Calculated properties

When SnGeS3 (P21/c) is measured, the volume is 24.47 Å³/atom (diffraction). Calculations on stangersite (SnGeS3) with DFT (PBE) yield a V/N of 28.3 Å^3/atom.
When SnF2 (P212121) is measured, the volume is 18.11 Å³/atom (diffraction). With DFT (r2SCAN), we obtain for SnF2 [P4_2/mnm] a V/N of 19.0 Å^3/atom.
Measurements on GeS2 (I-42d) find a volume of 22.88 Å³/atom (diffraction). Calculations on tetragonal GeS2 [I-42d] with DFT (r2SCAN) yield a V/N of 24.2 Å^3/atom.
With r2SCAN+rVV10, we obtain for Sb2Te2S [P2_1/m] a V/N of 31.8 Å^3/atom.